Computed values

According to MACE-MPA-0 (machine-learned potential), monoclinic As2 Ga1 In1 (space group Cm) (-0.75% (001) biaxial strain) has a volume per atom of 26.6 Å3/atom.
According to r²SCAN, orthorhombic Hf1 Si1 W1 (space group Pnma) has a volume per atom of 16.4 Å3/atom.
At the SevenNet-l3i5 (machine-learned potential) level, cubic Nb6 Ni1 Pt1 (space group Pm-3) shows a volume per atom of 17.2 Å3/atom.
According to r²SCAN+rVV10, trigonal As1 In1 Sr1 (space group P3m1) has a volume per atom of 29.6 Å3/atom.
According to r²SCANh, monoclinic Mn1 O6 Si2 Zn1 (space group C2/c) has a volume per atom of 11.4 Å3/atom.
At the MACE-MPA-0 (machine-learned potential) level, rhombohedral N2 Si1 Zn1 (space group R3m) shows a volume per atom of 10.9 Å3/atom.
At the GGA-PBEsol level, tetragonal Ni2 S1 Se1 (space group I-4m2) shows a volume per atom of 16.7 Å3/atom.
According to GFN1-xTB (tight binding), triclinic S4 Ti1 Zr1 (space group P-1) has a volume per atom of 18.8 Å3/atom.
At the r²SCAN level, Rh2IrAu (space group P4/mmm) shows a volume per atom of 14.8 Å3/atom.
According to r²SCAN, TaMo10 (space group C2/m) has a volume per atom of 15.8 Å3/atom.
At the r²SCAN level, hexagonal B2 Ru3 Yb1 (space group P6/mmm) shows a volume per atom of 12.9 Å3/atom. In experiments on it, the volume is 12.89 Å³/atom (diffraction).
According to r²SCAN, La2FeRu2Ni (space group C2/m) has a volume per atom of 18.1 Å3/atom.
According to r²SCAN, hexagonal Ga1 N2 Ti3 (space group P6_3/mmc) (P = 5 GPa) has a volume per atom of 11.5 Å3/atom.
At the optB88-vdW level, cubic BaF2 (space group Fm-3m) (+0.8% (110) biaxial strain) shows a volume per atom of 19.9 Å3/atom. In experiments on unstrained BaF2 (Fm-3m), the volume is 19.86 Å³/atom (diffraction).
At the r²SCAN+U level, rhombohedral Cr3 Mn1 Na3 O8 (space group R-3m) shows a volume per atom of 10.7 Å3/atom.
According to r²SCAN, rhombohedral C2 Ge1 Si1 (space group R3m) (P = 10 GPa) has a volume per atom of 11.1 Å3/atom.